DFT (r2SCAN) run on CsRu(SO4)2 in C2/m finished: energy above the convex hull = 0.0 meV per atom, cohesive energy = 4.47 eV per atom, mass per unit volume = 3.86 g/cm³
r2SCAN+rVV10 run on strontium bismuth oxide SrBi2O4 in C2/m finished: r.m.s. amplitude of vibration of strontium parallel to the a axis at 298 K = 0.107 Å, rms displacement of Sr along the b axis at 298 K = 0.092 Å, root mean square atomic displacement (Sr, ∥ c, 298 K) = 0.110 Å, r.m.s. amplitude of vibration of bismuth parallel to the a axis at 298 K = 0.101 Å, rms displacement of Bi along the b axis at 298 K = 0.087 Å, root mean square atomic displacement (Bi, ∥ c, 298 K) = 0.108 Å
DFT (r2SCAN) run on Cs3TlGe2O7 in C2/c finished: principal component of the electric field gradient at the thallium site = 7.55 ×10²¹ V/m², quadrupole asymmetry parameter for thallium = 0.35, principal component of the electric field gradient at the germanium site = -9.74 ×10²¹ V/m², quadrupole asymmetry parameter for germanium = 0.54, Ge NQCC (absolute value) = 46.1 MHz, maximum germanium nuclear quadrupole resonance (NQR) frequency = 7.51 MHz
HISS run on Sr2CuP2O8 in C2/m, (001) face, 12.6 Å thin film (remark: not the ground state) finished: largest on-site spin moment = 0.796 μB
hybrid DFT (HSE06) run on quadruple perovskite EuCu3Fe4O12 finished: size of the largest magnetic moment inside any europium atomic sphere = 5.98 μB, size of the largest magnetic moment inside any iron atomic sphere = 3.98 μB
r2SCAN+SOC run on hafnium titanium gallium antimonide Hf3TiGa4Sb4 in I4mm finished: density of states within about 0.4 eV of the Fermi energy = 0.661 states/eV per atom, enthalpy of mixing ΔH_mix from the P4/nmm end members TiGaSb and HfGaSb = 7.662 meV per atom
DFT (r2SCAN) run on ScZr4Rh in C2/m finished: DOS at EF = 0.73 per eV per atom
DFT (r2SCAN) run on V2Mo2Cr in Cmcm finished: principal component of the electric field gradient at the chromium site = -0.27 ×10²¹ V/m², quadrupole asymmetry parameter for chromium = 0.01, Cr NQCC (absolute value) = 0.983 MHz, maximum chromium nuclear quadrupole resonance (NQR) frequency = 0.492 MHz
r2SCAN+D3(BJ) run on alpha-ZrI2 in P21/m, sheet, 2 layers finished: energy of cleavage = 0.3 J/m²
DFT (r2SCAN) run on titanium manganese arsenide TiMnAs in P-62m finished: principal component of the electric field gradient at the titanium site = -2.29 ×10²¹ V/m², quadrupole asymmetry parameter for titanium = 0.32, Ti NQCC (absolute value) = 13.7 MHz, maximum titanium nuclear quadrupole resonance (NQR) frequency = 2.90 MHz, principal component of the electric field gradient at the manganese site = -0.70 ×10²¹ V/m², quadrupole asymmetry parameter for manganese = 0.11
r2SCAN+U run on NiSn(PO4)2 in P21/m, T/K = 300 finished: a-axis lattice thermal conductivity = 7.8 W/mK, lattice thermal conductivity along the b axis = 8.0 W/mK, κL along c = 6.3 W/mK
r2SCAN + spin-orbit coupling run on barium phosphide Ba3P14 in P21/c, negative charge carriers (e⁻) finished: Seebeck coefficient α for a doping density of 1e+18/cm³ at 600 K = -684 uV/K, Seebeck coefficient α for a doping density of 1e+19/cm³ at 600 K = -487 uV/K, Seebeck coefficient α for a doping density of 1e+20/cm³ at 600 K = -293 uV/K, Seebeck coefficient α for a doping density of 1e+21/cm³ at 600 K = -116 uV/K
DFT (r2SCAN) run on silver gold fluoride Ag2AuF6 in P21/c finished: density of states at the Fermi energy including spin-orbit interaction = 0.15 per eV per atom
SevenNet-0 (machine-learned potential) run on rhombohedral BaTiO3 finished: V/N = 14 Å³ per atom; vs measured: volume = 12.84 Å³/atom (diffraction)
DFT (r2SCAN) run on copper germanide Cu8Ge in I4/mmm, neutral Ge vacancy (V(Ge)), μ_Ge at the Ge-rich limit finished: defect formation energy without geometry optimisation = 1.03 eV, ΔM_tot = 0.0 μB
DFT (r2SCAN) run on Mn3Ru intermetallic in Cmcm finished: unscreened free-carrier plasma energy ħω_p = 3.55 eV, lowest of the three principal unscreened plasma energies = 3.37 eV, energy of the lowest-lying plasmon = 12.43 eV, solar absorptance αs (opaque) = 42 %, daylight transmittance of a 10 nm film = 19 %, hyperbolic spectral bandwidth Δ(ħω) = 0.00 eV